RbCaCoBr5 [C2/c] by r²SCAN+U+rVV10 -> heat of formation -1.6 eV/atom
orthorhombic Al₂Ca₅Sb₆ [Pbam, no. 55] by r2SCAN meta-GGA -> heat of formation -0.9 eV/atom
CaHf2ZrN4 [Imma] by r2SCAN meta-GGA -> free-carrier plasma frequency 5.51 eV, Fermi velocity vF (rms) 8.34 ×10⁵ m/s, ρ0λ product 14.2 ×10⁻¹⁶ Ω m², lowest Drude plasma frequency 5.26 eV, ħω_p (max) 5.68 eV, ρ0λ along the best axis 13.5 ×10⁻¹⁶ Ω m²
monoclinic Cs₄F₁₉H₂Hf₃Na [P2₁/m, no. 11] by r2SCAN meta-GGA -> energy above hull (E_hull) 0.0 meV atom⁻¹, crystal binding energy relative to isolated atoms 5.00 eV/atom, volumetric mass density 4.92 g cm⁻³, DFT+SOC formation energy -3.475 eV/atom
amorphous zirconium aluminum oxide (Al/(Zr+Al) = 0.36) by r²SCAN+rVV10 (remark: a learned potential made the glass) -> gravimetric density 4.871 g cm⁻³, modulus of elasticity in tension 140.249 GPa, average coordination number of the cations 5.882, average distance between bonded atoms 2.040 Å, formation energy per atom -3.518 eV/atom
WV2MoSe8 [Cm] by r2SCAN meta-GGA -> density of states N(E) averaged over approximately EF ± 0.4 eV 0.372 states/eV per atom
monoclinic GaHf₄In [C2/m, no. 12] by r2SCAN meta-GGA (remark: doubtful: it relaxed to a cell whose proportions differ from the given one's by over 8%; without LO-TO splitting) -> maximum zone-center phonon frequency (no LO-TO splitting) 190 cm-1
tetragonal F₅K₃Zn [I4/mcm, no. 140] by r²SCAN shifted to the HSE06 gap -> index of refraction at 589 nm for light polarized perpendicular to the c-axis 1.42, nc(589 nm) 1.43
tetragonal AgBaGeMg₂ [I4mm, no. 107] by r2SCAN meta-GGA -> volume per atom 26 A^3/atom
Mg4TeO7 [R3] by PET-OMAD-S (machine-learned potential) -> volume per atom 12 A^3/atom
2H-NbSe₂ [P6₃/mmc, no. 194] by r²SCAN+rVV10 -> niobium electric field gradient (Vzz) -7.69 ×10²¹ V/m², EFG asymmetry parameter η at the Nb site 0.00, unsigned quadrupole coupling constant (QCC) of Nb 59.5 MHz, highest-frequency Nb NQR line 9.91 MHz, selenium electric field gradient (Vzz) -5.90 ×10²¹ V/m², EFG asymmetry parameter η at the Se site 0.00; vs experiment: quadrupole coupling 62 MHz (for Nb, roughly, for ⁹³Nb, above the charge-density-wave transition, by nuclear magnetic resonance)
orthorhombic Co₂Na₉O₇ [Pca2₁, no. 29] by r²SCAN+U shifted to the HSE06 gap -> refractive index along the a axis at 589 nm 1.78, refractive index n along [010] at λ = 589 nm 1.79, nc(589 nm) 1.78